LiGdCu2F8 (I222) by DFT-r2SCAN → cell volume per atom 11.8 Å^3/atom
Zr4InGa (P4/mcc) by DFT-r2SCAN → σ_abs/V for a small spherical nanoparticle in water at λ = 400–700 nm 19 μm²/μm³, σ_abs/V for a small spherical nanoparticle in water at λ = 700–1350 nm 6.6 μm²/μm³
Sr2Ag3GaAl4 (P-4m2) by DFT-r2SCAN → Fermi-level DOS projected onto Sr 4d orbitals (per eV per Sr atom) 0.53, Fermi-level DOS projected onto Ag 4d orbitals (per eV per Ag atom) 0.069, Fermi-level DOS projected onto Ga 4s orbitals (per eV per Ga atom) 0.046, Fermi-level DOS projected onto Ga 4p orbitals (per eV per Ga atom) 0.28, Fermi-level DOS projected onto Al 3p orbitals (per eV per Al atom) 0.53
KUSbO6 (Ima2) by DFT-r2SCAN → ΔE_hull 12 meV per atom, E_coh per atom 5.32 eV/atom, D_calc 5.24 g/cm^3, formation energy per atom including spin-orbit coupling -2.469 eV/atom
MgHgSeS (R3m), holes by r2SCAN with spin–orbit coupling (remark: The undoped crystal's own electrons and holes change the coefficient by 10 μV/K or more up to 10¹⁸ per cm³ at 900 K, and the second set's often at heavier doping and lower temperature too. Those values hang on the gap, and on giving electrons and holes the same relaxation time. r2SCAN usually makes a gap too narrow. HSE06 gives these bands a gap of 1.12 eV) → Seebeck coefficient S at T = 300 K and doping concentration 1e+18 cm⁻³ 456 μV K⁻¹, Seebeck coefficient S at T = 300 K and doping concentration 1e+19 cm⁻³ 267 μV K⁻¹, Seebeck coefficient S at T = 300 K and doping concentration 1e+20 cm⁻³ 125 μV K⁻¹, Seebeck coefficient S at T = 300 K and doping concentration 1e+21 cm⁻³ 52 μV K⁻¹
IrO2 (P42/mnm), under uniaxial strain of +1% in the [100] direction by DFT-PBEsol → cell volume per atom 10.5 Å^3/atom; vs lab value: unstrained IrO2 (P42/mnm): volume = 10.68 Å³/atom (diffraction)
Sr2PdGe (Amm2) by DFT-r2SCAN → magnetic moment 0.00 μB/atom
RbMgNpTe3 (Cmcm) by r2SCAN+rVV10 → site-projected magnetic moment of Np 3.86 Bohr magnetons
HgCrCl2 (C2/m) by r2SCAN+U+rVV10 shifted to the HSE06 gap → RI (589 nm, ⊥ bc plane) 2.10, refractive index for 589 nm light polarised parallel to the c-axis 2.36, refractive index along the b axis at 589 nm 2.65
Ga3Al2As4Sb (Cm) by HISS → calculated energy gap 1.94 eV
Ti6VTe2 (P-62m) by DFT-r2SCAN → real part of the relative permittivity at 633 nm 0.53, ε_2 at 633 nm 22
skippenite (Bi2Se2Te) (R-3m), shear strain of +1.2% between the [1-100] and [11-20] directions by r2SCAN+D3(BJ) → lowest optical-branch frequency at the BZ center (negative for an imaginary mode) 41.55 cm⁻¹
Er2Au (Pnma) by DFT-r2SCAN → C11 91.7 GPa, C12 48.4 GPa, C13 59.4 GPa, C22 119 GPa, C23 56.3 GPa, C33 124 GPa
TiMoS3 (P21/m) by DFT-r2SCAN → average QTAIM charge of Ti 1.69 e, average QTAIM charge of Mo 1.22 e, average QTAIM charge of S -0.97 e
Y2Cu2Zn15 (R-3m) by DFT-r2SCAN → bare conduction-electron plasma energy E_p 4.17 eV, lowest principal unscreened plasma frequency 3.95 eV, lowest-energy plasmon 12.73 eV, LSPR quality factor −ε′/ε″ (λ = 633 nm) 0.19, fraction of incident sunlight absorbed by an opaque specimen 34 %, daylight transmission at 10 nm thickness 24 %
Hf3Si2 (P4/mbm), Nb replacing Hf (6-fold site), 2.78% Nb doping by DFT-PBEsol → electronic density of states near the Fermi level (within about 0.4 eV) 0.629 states/eV per atom
HfOsIrIn (F-43m) by DFT-r2SCAN → cell volume per atom 16.8 Å^3/atom
Ba2Zn2B6O13 (001) (P-1), O-terminated, with Zn beneath, from the bulk band edges by DFT-HSE06 → CBM depth below vacuum 1.80 eV
In2GaAl3P6 (P31m) by DFT-PBEsol → transverse elastic wave velocity in the polycrystal 3.362 km/s, Θ_D (elastic) 398.7 K
FePt2 (Cmcm) by DFT-r2SCAN → ΔH_f -0.29 eV/atom
Ag2AuTlTiSe4 (P-42m) by DFT-r2SCAN → lowest optical-branch frequency at the BZ center (negative for an imaginary mode) 19.05 cm⁻¹
CuAlTe2 (I-42d) by HSEsol → cell volume per atom 26.8 Å^3/atom
Cs2ZnH4 (Pnma) by DFT-r2SCAN → highest polar LO phonon frequency 1529 cm⁻¹
Ca3MgCu2 (P4/mmm), biaxially strained by -1% in the (100) plane by DFT-HSE06 → electronic density of states near the Fermi level (within about 0.2 eV) 0.690 states/eV per atom
Y3GaO (Cmcm) by DFT-r2SCAN → shear modulus μ 57 GPa, Young's modulus E 140 GPa
RbPaV2O8 (P-3m1) by DFT-r2SCAN → average volume of rubidium atoms by Bader partitioning 27.6 Å³, average volume of protactinium atoms by Bader partitioning 16.0 Å³, average volume of vanadium atoms by Bader partitioning 7.9 Å³, average volume of oxygen atoms by Bader partitioning 19.2 Å³
GaO (P63/mmc) by DD-r2SCANH with spin-orbit coupling → calculated energy gap 2.95 eV
I4/mcm Mo5Si3(110) on Fm-3m Ar(100) by r2SCAN+rVV10 (remark: this method failed a lab check: work of separation) → work of interfacial separation 0.190 J/m^2
BS (R-3m) by DFT-HSE06 → calculated electronic band gap of a single layer 3.98 eV
Ca4N2ClI (P-6m2), under uniaxial strain of -2% in the [11-20] direction by evGW@r2SCAN → calculated energy gap 4.12 eV
HfTiGa4 (I-4m2) by DFT-r2SCAN → magnetic moment 0.00 μB/atom
NaCaNi2N2 (P42/nnm) by DFT-r2SCAN → D_calc 4.03 g/cm^3, energy relative to competing phases 35 meV per atom, E_coh per atom 4.09 eV/atom, total DOS at the Fermi energy 0.35 per eV per atom